{"compound": "CaCrTi(PO₄)₃", "space_group": "R3c", "method": "r2SCAN+U", "V/N [A^3/atom]": 13}
{"compound": "Cu₅Ge", "space_group": "R32", "system": "under uniaxial strain of +0.75% in the [112̄0] direction", "method": "r²SCAN", "V/N [A^3/atom]": 12}
{"compound": "WTiSSe₃", "space_group": "C2/m", "method": "r2SCAN+D3(BJ)", "V/N [A^3/atom]": 21}
{"compound": "SrNi₆Cu₆", "space_group": "Immm", "method": "r²SCAN", "V/N [A^3/atom]": 13}
{"compound": "MnFe₄Co₄Ni", "space_group": "P4mm", "system": "under uniaxial strain of -1.5% in the [110] direction", "method": "GGA-PBEsol", "V/N [A^3/atom]": 10}
{"compound": "Y₃SnN₂", "space_group": "P6₃/mmc", "method": "r²SCAN", "V/N [A^3/atom]": 19}
{"compound": "Ba2Au6AlSi", "space_group": "Immm", "method": "r²SCAN", "V/N [A^3/atom]": 25}
{"compound": "δ-HfN", "method": "r2SCAN+SOC", "V/N [A^3/atom]": 12, "observed": "volume 11.53 Å³/atom (diffraction)"}
{"compound": "GdTi₀.₈₇₅V₀.₁₂₅O₃", "space_group": "Pnma", "system": "random solid solution", "method": "r2SCAN+U", "V/N [A^3/atom]": 12}
{"compound": "Ag₅ZnGa₄", "space_group": "C2/m", "method": "r²SCAN", "V/N [A^3/atom]": 18}
{"compound": "Li₃BiZn₂O₆", "space_group": "C2/m", "method": "r²SCAN", "V/N [A^3/atom]": 10}
{"compound": "Cu₂HgSnSTe₃", "space_group": "Cm", "method": "MACE-MPA-0 (machine-learned potential)", "V/N [A^3/atom]": 29}